compound  space group  system  measured  method  remark  result
Cd5OSe4  I-4m2  -  -  LDA  -  lowest zone-center optical phonon frequency (negative if imaginary) 31.23 cm^-1
siderite (FeCO3)  R-3c  -  formation enthalpy -740.6 kJ/mol (298 K)  PBE0  -  formation enthalpy -1.57 eV atom⁻¹
Bi4As3S  Pm  -  -  r2SCAN+rVV10  -  S-site Vzz -2.93 ×10²¹ V/m²; sulfur electric field gradient (EFG) asymmetry parameter 0.17; size of the S NMR quadrupolar coupling CQ 4.92 MHz; highest zero-field quadrupole resonance frequency of the S nuclei 2.47 MHz
PdAs3  Im-3  -  -  r2SCAN  -  shortest As–As bond length 2.50 angstrom; nearest-neighbour bond length d(Pd–As) 2.54 angstrom
Y-Cu-Ag-Sn compound Y₃CuAg₂Sn₃  P6̄2m  -  -  PET-MAD-S 1.6 (machine-learned potential)  -  G_VRH 33.69 GPa; Young's modulus E in the Hill approximation 88.17 GPa; elastic tensor component C11 120.0 GPa; elastic tensor component C12 46.13 GPa; elastic tensor component C13 64.25 GPa; elastic tensor component C33 101.6 GPa
SnCs₂ClBr₅  I4mm  lattice fixed to that of Cs₂GeClBr₅  -  TASK  -  calculated minimum vertical band gap 2.682 eV
La2BiInO7  Imma  at 600 K  -  r2SCAN  -  lattice thermal conductivity along the a axis within a single 100 nm grain 1.9 W m⁻¹ K⁻¹; intragrain lattice thermal conductivity along b for a grain size of 100 nm 2.1 W m⁻¹ K⁻¹; c-axis κph within one 100 nm crystallite 1.9 W m⁻¹ K⁻¹
W₄SeS₃Te₄  Cm  -  -  SCAN  doubtful: it includes the strain energy of another functional's geometry  formation enthalpy -0.37 eV atom⁻¹
Sr2Pt2Au  C2/c  -  -  r2SCAN  -  Sr-site Vzz 5.27 ×10²¹ V/m²; strontium electric field gradient (EFG) asymmetry parameter 0.58; size of the Sr NMR quadrupolar coupling CQ 38.9 MHz; highest zero-field quadrupole resonance frequency of the Sr nuclei 6.31 MHz
massicot (lead monoxide)  -  vacancy on the O sublattice  -  DD-RSH-CAM  further charges may be stable  transition level (2+/0) above Ev 2.34 eV; transition level (2+/0) below Ec 1.04 eV
Bi3In5S12  C2/m  S on In's site, site 2a at 0 0 0  -  HSE06  -  transition level (+/-) above Ev 0.79 eV; transition level (+/-) below Ec 1.31 eV
La₂MgTiO₆ (lanthanum magnesium titanate)  P2₁/c  Mn dopant on a Mg site  -  r2SCAN with HSE06 band edges  further charges may be stable  photoluminescence linewidth at 300 K for recombination of a valence-band hole with the defect in charge state +1 0.72 eV
GaPbO3  P-31m  -  -  r2SCAN  -  lowest zone-center optical phonon frequency (negative if imaginary) 53.93 cm^-1
C₆H₈B₂Se₄  P1̄  -  -  rVV10  -  K0 12 GPa
ZnInAlS₄ (zinc indium aluminum sulfide)  P3m1  nonmagnetic calculation  -  r2SCAN  -  calculated E_gap 1.05 eV
grattarolaite (Fe₃O₇P)  -  -  ordered moment 4.3 μB (rhombohedral, non-centrosymmetric, powder, for Fe)  r2SCAN  -  maximum magnetic moment on an individual atom 3.71 Bohr magnetons; magnetisation μ0M 0.00 T; magnetic energy difference ΔE = E_other − EFM (lowest-energy other order) -247 meV per magnetic atom
Ti-Ta-Ru compound TiTa₅Ru₆  Immm  -  -  r2SCAN  -  real part of the dielectric function at 633 nm 8.7; imaginary part of the dielectric function at 633 nm 27
a-BSiGeOx (B:Si:Ge = 69:22:9)  -  -  -  r2SCAN+rVV10  a learned potential made the glass  gravimetric density 2.115 g/cm³; elastic modulus (E) 27.165 GPa; average cation coordination number 3.319; mean bond length 1.477 angstrom; ΔEf -2.534 eV atom⁻¹
Sr₂Ni₃AuSb₄ (strontium nickel gold antimonide)  P4̄m2  -  -  r2SCAN  -  formation enthalpy -0.57 eV atom⁻¹
Pb₂Hf₂ZrN₃ (lead hafnium zirconium nitride)  I4/mmm  -  -  r2SCAN  -  volumetric mass density 10.86 g/cm³; total DOS at the Fermi energy 0.43 per eV per atom
Ca₃Te₂Se  Immm  -  -  r2SCAN+rVV10  -  electron DOS effective mass 0.90 m₀; effective conduction band density of states (300 K) 2.2e+19 cm^-3; energy difference between the first and second conduction bands 0.48 eV; mh* 0.46 m₀; mdh* 0.51 m₀; effective density of states at the valence band edge at 300 K 9.1e+18 cm^-3
MgAl₂S₄ (magnesium thioaluminate)  R3̄m  -  -  r2SCAN+rVV10  -  E(VB) − E(VB−1) 0.00 eV
schiavinatoite (NbBO₄)  -  conduction electrons  -  r2SCAN + SOC  -  peak relaxation-time-normalized power factor at 300 K 17 ×10¹⁰ W/(m K² s); peak relaxation-time-normalized power factor at 600 K 32 ×10¹⁰ W/(m K² s); peak relaxation-time-normalized power factor at 900 K 37 ×10¹⁰ W/(m K² s)
KAuS (potassium gold sulfide)  Cmcm  -  -  r2SCAN+rVV10  -  G 10.5 GPa; elastic modulus (E) 27.2 GPa; Poisson ratio (ν) 0.30; volumetric mass density 5.65 g/cm³; bulk modulus 21.1 GPa; elastic anisotropy index Aᵁ 2.3
NiGa₂Cl₈ (nickel gallium chloride)  C2/c  evaluated at temperature T = 300 K  -  r2SCAN+U+rVV10  -  κ-weighted median phonon group velocity for transport along the least conductive direction 0.98 km s⁻¹; median lifetime of heat-carrying phonons along the direction of lowest thermal conductivity 6.9 ps
Cs8Au3HBr4  R-3m  -  -  r2SCAN+rVV10  -  nearest-neighbour bond length d(Cs–H) 3.43 angstrom; nearest-neighbour bond length d(Cs–Au) 3.55 angstrom; nearest-neighbour bond length d(Cs–Br) 3.56 angstrom
PbUTaS₆ (lead uranium tantalum sulfide)  P3̄1c  -  -  r2SCAN+rVV10  -  mean atomic volume 25.2 Å³ per atom
CdZn2S2Se  I-4m2  on the lattice of MgZn2S2Se  -  r2SCAN  -  calculated minimum vertical band gap 1.971 eV
ZrOS (zirconium oxysulfide)  P2₁3  N dopant on an O site  -  HSE06  -  acceptor level (0/-) above Ev 0.76 eV; acceptor level (0/-) below Ec 2.78 eV
Sc₂NiPdSb₂ (scandium nickel palladium antimonide)  Pm  -  -  r2SCAN shifted to the HSE06 gap + SOC  -  principal refractive index at 589 nm (axis inclined 28° to c) 4.60; index of refraction at 18° to the a-axis for a wavelength of 589 nm 4.64; real part of the refractive index for E ∥ b at 589 nm 4.65
Ca2AlRhO6  P21/c  -  -  r2SCAN  -  stiffness matrix element C46 -4.8 GPa
Cs₃RbS₂ (cesium rubidium sulfide)  P4̄m2  -  -  r2SCAN  -  total (electronic + ionic) dielectric constant 6.7